DFT results

| Formula | Symmetry | System | Theory | Remark | Result | observed |
|---|---|---|---|---|---|---|
| triclinic CaMn2P4O14 | P1 | - | r²SCAN+U | - | effective mass of holes in the a direction 2.5 m_0 | - |
| triclinic RhAgF6(111) | P-1 | outermost layer 0.5 F (out of AgRhF2), subsurface half a layer of F, half a layer of AgRhF2, half a layer of F, 2 F, AgRhF1.5 (out of AgRhF2) and 2 F | DFT (r2SCAN) | - | computed surface band gap 0.00 eV | - |
| hexagonal WSe2(0001) with an orthorhombic CoB(210) overlayer | - | - | r²SCAN+rVV10 | this method failed a lab check: work of separation | work of separation W_sep 0.602 J m-2 | - |
| monoclinic Ga2MnI6Cl2 | C2/m | - | r²SCAN+U+rVV10 | - | avg. spin mag. moment per Mn (own + induced) 5 Bohr magnetons | - |
| HgAl2SiSb4 | I-4 | wavelength: 940, thickness: 600, diameter: 5, bias: 1.2, gap: HSE06, bands: hse06 | HSE06, with r²SCAN's spin-orbit correction | - | computed photodiode band gap 0.53 eV | - |
| tetragonal ZnAuCu2Mg2Sc2 | P-4m2 | - | DFT (r2SCAN) | - | number of electrons in occupied 3d states per Sc atom 2.2; band center ε_3d − E_F of occupied Sc states -1.82 eV; number of electrons in occupied 3d states per Cu atom 9.8; band center ε_3d − E_F of occupied Cu states -3.04 eV; number of electrons in occupied 5d states per Au atom 9.6; band center ε_5d − E_F of occupied Au states -5.33 eV | - |
| ZrHfO4 | P21 | Y at the Zr position | DD-RSH-CAM | further charges may be stable | (+1/-1) transition level above the valence band 1.48 eV; (+1/-1) transition level below the conduction band 5.26 eV | - |
| orthorhombic BaSi | Pnma | - | DFT (r2SCAN) | - | spectral reflectance R(λ) at 450 nm 45 %; spectral reflectance R(λ) at 550 nm 37 %; spectral reflectance R(λ) at 633 nm 37 %; spectral reflectance R(λ) at 650 nm 38 % | - |
| trigonal GaNaP2Se6 | P-31c | - | hybrid DFT (HSE06) | - | computed smallest direct band-gap energy E_g,dir 2.02 eV; computed SOC-corrected band gap 1.95 eV | - |
| trigonal Hf3CN2 | P-3m1 | - | DFT (r2SCAN) | - | worst-axis ρ_0λ 9.30 ×10⁻¹⁶ Ω m² | - |
| LaInS3 | Pnma | Mg on La's site, in the growth that favours it most | r²SCAN with HSE06 band edges | - | formation energy with the Fermi level at midgap 1.22 eV | - |
| orthorhombic SnHfO4 | Cmmm | - | DFT (r2SCAN) | - | E_hull 26 meV atom⁻¹; cohesion energy 6.31 eV/atom; calculated density 8.09 g/cm^3; heat of formation with spin-orbit effects included -2.803 eV/atom | - |
| orthorhombic GeO2 | Pna21 | at 300 K | DFT (r2SCAN) | - | phonon thermal conductivity along the a axis 5.9 W m-1 K-1; phonon thermal conductivity along b 7.5 W m-1 K-1; lattice thermal conductivity along [001] 7.3 W m-1 K-1 | GeO2 (P42/mnm): thermal conductivity 52.9 W/(m K) (film, 1100 nm, along c, 300 K, time-domain thermoreflectance) |
| hexagonal Mo3PN4 | P63mc | no spin | r²SCAN+rVV10 | - | computed band-gap energy 0.00 eV | - |
| monoclinic AgSb2Se4 | C2/m | - | r²SCAN+rVV10 | - | formation energy from the elements -0.20 eV/atom | - |
| Mg2GeO4 | Pnma | interstitial Ge, in the growth that favours it most | r²SCAN with HSE06 band edges | - | charge-state +3 formation energy (E_F at the VB maximum) -4.19 eV; charge-state +2 formation energy (E_F at the VB maximum) -2.27 eV; charge-state +1 formation energy (E_F at the VB maximum) 2.07 eV; charge-state 0 formation energy (E_F at the VB maximum) 6.15 eV | - |
| rhombohedral Pt3Pd5 | R-3m | - | DFT (r2SCAN) | - | computed SOC-corrected band gap 0.00 eV | - |
| tetragonal AlFeRh2 | P4/mmm | - | DFT (r2SCAN) | - | Fermi-level density of states 0.27 per eV per atom | - |
| tetragonal CuWTi | P4/nmm | - | Eliashberg theory (on r²SCAN's linear response, with PBEsol's spin-orbit correction) | - | γ (r2SCAN, with SOC correction if any) 4.83 mJ/(mol K²); anisotropic Eliashberg T_c (r2SCAN, with any spin-orbit correction) 0.0 K; EPC constant λ (r2SCAN, SOC-corrected where applicable) 0.26; r2SCAN superconducting transition temperature from isotropic Eliashberg theory including any spin-orbit correction 0.0 K; electron–phonon coupling constant times mean square phonon energy 145 meV²; r2SCAN logarithmically averaged phonon energy ħω_log, with the spin-orbit coupling correction if any 19.7 meV | - |
| orthorhombic CrHfB4 | Pbam | - | DFT (r2SCAN) | - | nearest-neighbour B–B distance 1.70 Å; d_NN(Cr–B) 2.19 Å; d_NN(Hf–B) 2.49 Å | - |
| Na2SeS | P63mc | -1.6% biaxial strain in the (10-10) plane | hybrid DFT (HSE06) | - | c-axis lattice parameter 10.35 Å; calculated density 2.794 g/cm^3; average nearest-neighbor distance 2.592 Å; distance from sulfur to the closest atom in its first coordination shell 2.281 Å; largest S–ligand distance in the first coordination shell 2.281 Å; relative change in the (10-10) interplanar spacing 1.017 % | - |
| wurtzite-stannite HgCu2SiS4 | - | Hg(4f7/2) photoemission peak | hybrid DFT (HSE06) | - | binding energy below the valence band edge 98.59 eV | - |
| MgIrZn2 | Fm-3m | - | DFT (r2SCAN) | - | unscreened Drude plasma energy 7.27 eV; energy of the lowest-lying plasmon 12.83 eV; −ε_1/ε_2 at 633 nm 0.54; solar absorptance at zero transmittance 31 %; T_vis of a 10 nm film 33 %; average interband contribution to Im(ε) in the 800–2500 nm range 20 | - |
| rutile-type SiO2 | - | -1% uniaxial strain along [100] | B1WC | - | computed direct gap E_g,dir 7.380 eV | unstrained SiO2 (P42/mnm): optical gap 8.75 eV (single crystal, 290 K, optical absorption threshold) |